Calculated properties

crystal & symmetry & system & lab value & method & remark & result \\
\hline
CsCd(NO3)Cl2 & P63/mmc & - & - & r2SCAN+rVV10 & - & atomic volume 23.4 Å^3/atom \\
In$_{3}$Ga$_{2}$PSb$_{4}$ & R3m, No. 160 & substitutional Bi on the Sb site (site 2 of 4), site fraction 1/16 & - & PET-OMAD-S (machine-learned potential) & - & substitution energy E$_{sub}$ 0.32 eV \\
Zn$_{2}$Ge$_{2}$PAs$_{3}$ & Amm2, No. 38 & - & - & MVS & - & density of electronic states g(E) within roughly 0.4 eV on either side of the Fermi level 0.083 states/eV per atom \\
LaBiMn$_{2}$O$_{6}$ & Pmc2$_{1}$, No. 26 & - & - & r2SCAN+U & - & mean combined spin moment of each Mn atom and the polarization it induces 4 Bohr magnetons \\
Sn$_{6}$Ge$_{7}$Te$_{10}$S$_{3}$ & R3, No. 146 & - & - & r2SCAN+rVV10 & - & magnetization M 0.00 μB per atom \\
hexagonal cadmium telluride & - & - & - & HSE06 + spin-orbit coupling & - & undoped Seebeck coefficient α at 900 K (scattering rate ∝ DOS) -742 uV/K \\
Zn$_{15}$RhTe$_{16}$ & I$\bar{4}$3m, No. 217 & - & - & r2SCAN+rVV10 & - & E$_{form}$ -0.47 eV per atom \\
TiCuGa & P6$_{3}$/mmc, No. 194 & - & - & r2SCAN & - & principal EFG component V$_{zz}$ at the Ti site -6.09 ×10²¹ V/m²; asymmetry parameter of the electric field gradient at Ti 0.09; size of the Ti NMR quadrupolar coupling C$_{Q}$ 36.4 MHz; highest ν$_{NQR}$(Ti) 7.79 MHz; principal EFG component V$_{zz}$ at the Cu site 1.83 ×10²¹ V/m²; asymmetry parameter of the electric field gradient at Cu 0.13 \\
Y$_{2}$MnS$_{4}$ & Cmc2$_{1}$, No. 36 & (010) face, top layer S, then S and Y & - & r2SCAN & - & filled surface-state position with respect to the VB maximum 0.29 eV; isotropic part of the surface stress tensor (positive for tension) 0.9 N/m \\
chalcopyrite copper indium diselenide & - & non-spin-polarized & CuInSe2 (I-42d): volume 24.30 Å³/atom (293 K, diffraction) & r2SCAN+rVV10 & - & atomic volume 24.2 Å^3/atom \\
La$_{8}$Ga$_{2}$Al & C2/m, No. 12 & - & - & r2SCAN & - & ε$_{1}$ at 633 nm -8.4; absorptive part ε$_{2}$ of the complex permittivity for 633 nm light 27 \\
Zr2Pd2Cu2InAl & P-4m2 & - & - & r2SCAN & - & elastic stiffness constant C$_{11}$ 221 GPa; elastic stiffness constant C$_{12}$ 85.3 GPa; elastic stiffness constant C$_{13}$ 130 GPa; elastic stiffness constant C$_{33}$ 177 GPa; elastic stiffness constant C$_{44}$ 66.4 GPa; elastic stiffness constant C$_{66}$ 23.0 GPa \\
AgAlP2S6 & C2 & - & - & r2SCAN & signs depend on the cell's orientation & SHG coefficient d$_{16}$ -18.8 pm/V; SHG coefficient d$_{22}$ 17.1 pm/V; SHG coefficient d$_{23}$ -1.02 pm/V; SHG coefficient d$_{14}$ -0.13 pm/V \\
CuGePSe & R3m, No. 160 & - & - & r2SCAN with the coupling to phonons & - & Sommerfeld constant from r2SCAN with any spin-orbit coupling correction included 1.33 mJ/(mol K²) \\
osmium disilicide & Cmce, No. 64 & - & - & a learned potential, Reuss's bound at 300 K, on a structure that the potential relaxed and DFT didn't & - & K$_{R}$ (300 K, MLIP) 212.9 GPa \\
Sc$_{2}$AuC & P6$_{3}$/mmc, No. 194 & - & - & r2SCAN & - & Sc 3d PDOS at E$_{F}$ (states/eV/Sc atom) 0.62; Au 5d PDOS at E$_{F}$ (states/eV/Au atom) 0.049; C 2p PDOS at E$_{F}$ (states/eV/C atom) 0.13 \\